1. sodium chloride: BEEF-vdW effective isotropic shear modulus μ 15.3 GPa, tensile modulus (isotropic) 37.9 GPa, Poisson's ratio of a randomly oriented polycrystal 0.236, C11 49.4 GPa, C12 11.1 GPa, C13 11.1 GPa; vs observed: shear modulus 14.8 GPa, Young's modulus 40 GPa (rock salt), Poisson's ratio 0.252 (rock salt, 295 K, Hill average of measured single-crystal constants, ultrasonic pulse), C11 48.6 GPa (NaCl type, single crystal), C12 12.4 GPa (rock-salt, single crystal, 298 K)
2. In (I4/mmm): BEEF-vdW effective isotropic shear modulus μ 2.97 GPa, tensile modulus (isotropic) 8.64 GPa, Poisson's ratio of a randomly oriented polycrystal 0.452; vs observed: shear modulus 3.68 GPa (A6), Young's modulus 10.5 GPa (298 K), Poisson's ratio 0.46 (298 K)
3. cubic spinel germanium nitride: HSE effective isotropic shear modulus μ 185 GPa, tensile modulus (isotropic) 449 GPa, Poisson's ratio of a randomly oriented polycrystal 0.211, C11 420 GPa, C12 179 GPa, C13 179 GPa; vs observed: shear modulus 141 GPa (γ, spinel, nanoindentation)
4. Ru₃Ba₄O₁₀ (Cmce): revPBE+D3 effective isotropic shear modulus μ 43.1 GPa, tensile modulus (isotropic) 113 GPa, Poisson's ratio of a randomly oriented polycrystal 0.313, C11 166 GPa, C12 71.2 GPa, C13 63.3 GPa
5. B1 sodium bromide: BEEF-vdW effective isotropic shear modulus μ 12.1 GPa, tensile modulus (isotropic) 30.1 GPa, Poisson's ratio of a randomly oriented polycrystal 0.240, C11 40.0 GPa, C12 8.9 GPa, C13 8.9 GPa; vs observed: shear modulus 11.4 GPa, Young's modulus 29 GPa, Poisson's ratio 0.264 (isotropic average of measured elastic constants), C11 40.37 GPa (single crystal, 298 K), C12 9.86 GPa (4.2 K)
6. rutile (titanium dioxide): RPBE effective isotropic shear modulus μ 106 GPa, tensile modulus (isotropic) 268 GPa, Poisson's ratio of a randomly oriented polycrystal 0.265, C11 238 GPa, C12 144 GPa, C13 136 GPa; vs observed: shear modulus 112.44 GPa (rutile, single crystal, 298 K, Hill average from single-crystal constants, ultrasonic pulse), Young's modulus 273 GPa (density 4200 kg/m3, read from graph), Poisson's ratio 0.28 (rutile), C11 266 GPa (rutile, single crystal), C12 177.96 GPa (rutile, single crystal, 298 K), C13 149.57 GPa (rutile, single crystal, 298 K)
7. wurtzite CdSe (P63mc): r2SCAN0 effective isotropic shear modulus μ 16.3 GPa, tensile modulus (isotropic) 44.4 GPa, Poisson's ratio of a randomly oriented polycrystal 0.364, C11 77.4 GPa, C12 46.0 GPa, C13 39.2 GPa; vs observed: shear modulus 15 GPa (polycrystal, 298 K), Young's modulus 50 GPa, Poisson's ratio 0.37, C11 74.9 GPa (single crystal, 298 K), C12 45.2 GPa (hexagonal, single crystal, constant electric field), C13 39.3 GPa (hexagonal, point group 6mm, single crystal)
8. cubic perovskite KMnF3 (Pm-3m): r²SCAN effective isotropic shear modulus μ 30.9 GPa, tensile modulus (isotropic) 80.8 GPa, Poisson's ratio of a randomly oriented polycrystal 0.307, C11 126 GPa, C12 41.6 GPa, C13 41.6 GPa; vs observed: shear modulus 30.96 GPa (cubic perovskite, 298 K, Hill average of single-crystal elastic constants, ultrasonic pulse), Poisson's ratio 0.294 (cubic perovskite, 298 K, Hill average of single-crystal elastic constants, ultrasonic pulse), C11 114.6 GPa (perovskite, single crystal, 298 K, Brillouin light scattering), C12 40.5 GPa (cubic, single crystal, Brillouin scattering)